According to HSE06 hybrid DFT, interstitial Sr in Sr2TiO(PO4)2 [Cc] (remark: further charges may be stable) has a (2+/+) CTL above the VBM of 3.22 eV and a (2+/+) CTL below the CBM of 1.31 eV.
According to r2SCAN+rVV10, Li(NH3)I [Cmc21] has a phonon free energy Fph(50 K) of 180 meV atom⁻¹, a phonon free energy Fph(100 K) of 176 meV atom⁻¹, a phonon free energy Fph(200 K) of 161 meV atom⁻¹, a phonon free energy Fph(298 K) of 140 meV atom⁻¹, a phonon free energy Fph(600 K) of 47 meV atom⁻¹ and a phonon free energy Fph(1000 K) of -119 meV atom⁻¹.
According to QSGW, BaSbO₃ [R3̄] has a computed band-gap energy of 2.39 eV. As measured, BaSbO3 (breathing-distorted cubic perovskite, Fm-3m) has a smallest direct gap of 2.54 eV (powder, 300 K, diffuse reflectance spectroscopy).
At the G0W0@r2SCAN level, HfW [Pm3̄m] shows a G0W0 electron lifetime at 2 eV of 5.2 fs, a G₀W₀ IMFP for 2 eV electrons of 3.7 nm, a G₀W₀ IMFP for 5 eV electrons of 1.1 nm, a τh at 2 eV (G₀W₀) of 2.2 fs and an inelastic mean free path (IMFP) of 2 eV holes from G₀W₀ of 0.9 nm.